Calculated properties

1. HfWCN (space group #156), on the lattice of NbWCN: DFT-LDA density of states within about 0.2 eV of the Fermi level 0.332 states/eV per atom, mean Fermi velocity 3.852 10⁵ m/s
2. ilmenite-type MgGeO3 (space group R-3): DFT-LDA static permittivity 10.1; vs experiment: MgGeO3 (Pbca): static permittivity 6.8 (polycrystal, microwave dielectric measurement)
3. Cs2Ag3TlP2 (space group #166): r²SCAN+rVV10 density 6.04 g/cm³, cohesive energy 2.73 eV/atom
4. vacancy-ordered double perovskite Rb2PtI6 (111) surface, 19.3 Å film: r2SCAN meta-GGA mean distance to the nearest neighbour 2.968 Å, distance between the film's outermost nuclei 16.21 Å, shortest distance between two atoms 2.693 Å
5. HfRh (space group Pm-3m): GGA-PBE shear modulus 24 GPa, Young's modulus 70 GPa
6. antifluorite Rb2Se (space group #225): GGA-PBEsol lowest optical phonon at the zone centre (negative if imaginary) 77.73 cm⁻¹
7. Zr2TiN3 (space group #164): GGA-PBEsol volume 11.0 Å³/atom
8. SrPdP (space group #194): GGA-PBEsol resistivity at 300 K of a square wire 8 nm wide 28.2 μΩ cm
9. In5GaSe6 (space group #8), 2D slab, 2 layers: r²SCAN+D3(BJ) cleavage energy 0.26 J/m2
10. Eu3MgSi2O8 (space group #15): r²SCAN, quasi-harmonic to first order mean linear thermal expansion at 300 K by r2SCAN 12.3 10⁻⁶/K, mean linear thermal expansion from 300 to 1000 K by r2SCAN 13.5 10⁻⁶/K, mean Grüneisen parameter at 300 K by r2SCAN 1.66, thermal pressure coefficient at 300 K by r2SCAN 3.98 MPa/K
11. CsHgScSe3 (space group #11): r²SCAN+rVV10 volume 29.8 Å³/atom
12. CuO, (101) thin film, about 10 Å thick, with Se for the outermost O: GGA-PBEsol work function 4.81 eV